Calculated properties

## Ru₂Si₂Th (space group I4/mmm)
PET-MAD, by thermodynamic integration results
melting point by a universal potential: 2249 K
heat of fusion by a universal potential: 244.5 kJ/mol
change of volume on melting by a universal potential: 7.6 %

## rock-salt scandium monoselenide (ScSe)
PET-OMAD, harmonic (on a structure that the potential relaxed and DFT didn't) results
ratio of the lowest phonon gap's upper edge to its lower (1 if there is no gap) by a learned potential: 1
zero-point energy by a learned potential: 31.7 meV per atom
vibrational entropy at 298 K by a learned potential: 65.0 J/(mol K)
harmonic heat capacity at 298 K by a learned potential: 46.8 J/(mol K)

## LuOF (space group R-3m)
PBEsol, harmonic results
ratio of the lowest phonon gap's upper edge to its lower (1 if there is no gap) by PBEsol: 1
zero-point energy by PBEsol: 53.4 meV per atom
vibrational entropy at 298 K by PBEsol: 70.8 J/(mol K)

## zinc-blende CdS (space group F-43m)
DFT (LDA) results
mean linear thermal expansion coefficient at 300 K: 2.675 10⁻⁶/K
mean Grüneisen parameter at 300 K: 0.345
heat capacity at constant pressure at 300 K: 46.04 J/(mol K)
entropy at 298.15 K: 71.22 J/(mol K)
observed: CdS (P63mc): Grüneisen parameter 0.61 (298 K), heat capacity 47.6 J/(mol K) (300 K); CdS (hexagonal, P63mc): linear thermal expansion coefficient 4 10⁻⁶/K (300 K); CdS (wurtzite, P63mc): standard entropy 71 J/(mol K) (298 K)

## B2 IrSc
DFT-PBEsol results
mean linear thermal expansion coefficient at 300 K: 7.357 10⁻⁶/K
mean Grüneisen parameter at 300 K: 1.717
heat capacity at constant pressure at 300 K: 46.90 J/(mol K)
entropy at 298.15 K: 63.84 J/(mol K)

## Na3Tb(BO3)2 (space group P212121)
r2SCAN, quasi-harmonic to first order, at constant pressure, with the electrons' part, if any results
heat capacity at constant pressure at 300 K by r2SCAN: 214 J/(mol K)

## As₂BeSi₂ (space group I4₁/amd)
PET-OMat, quasi-harmonic to first order, at constant pressure (on a structure that the potential relaxed and DFT didn't) results
heat capacity at constant pressure at 300 K by a learned potential: 103.0 J/(mol K)

## Al₃As₄B (space group P4̄3m)
DFT-PBEsol results
mean linear thermal expansion coefficient at 300 K: 4.546 10⁻⁶/K
mean Grüneisen parameter at 300 K: 0.653
heat capacity at constant pressure at 300 K: 171.04 J/(mol K)
entropy at 298.15 K: 201.28 J/(mol K)

## L12 ScAl3 (space group Pm-3m)
PET-OMAD-S (machine-learned potential) results
mean linear thermal expansion coefficient at 300 K: 14.89 10⁻⁶/K
mean Grüneisen parameter at 300 K: 1.683
heat capacity at constant pressure at 300 K: 91.28 J/(mol K)
entropy at 298.15 K: 95.64 J/(mol K)
observed: linear thermal expansion coefficient 16 10⁻⁶/K (polycrystal, 298 to 1173 K, push-rod dilatometry)

## InMg₂Y (space group P4/mmm)
r2SCAN, harmonic results
ratio of the lowest phonon gap's upper edge to its lower (1 if there is no gap) by r2SCAN: 1
zero-point energy by r2SCAN: 27.6 meV per atom
vibrational entropy at 298 K by r2SCAN: 144.4 J/(mol K)

## Hf₃PdPt₂Sn₃ (space group P3m1), temperature: 300
PET-OMAD, anharmonic (SCPH), at 300 K, on a structure that the potential relaxed and DFT didn't results
volume at 300 K by SCPH in a learned potential: 20.98 Å³ per atom
vibrational entropy at 300 K by SCPH in a learned potential: 339.3 J/(mol K)

## Y2Ag2Sn (space group P4/mbm)
a learned potential, quasi-harmonic to first order, at constant pressure, on a structure that the potential relaxed and DFT didn't results
heat capacity at constant pressure at 300 K by a learned potential: 124.5 J/(mol K)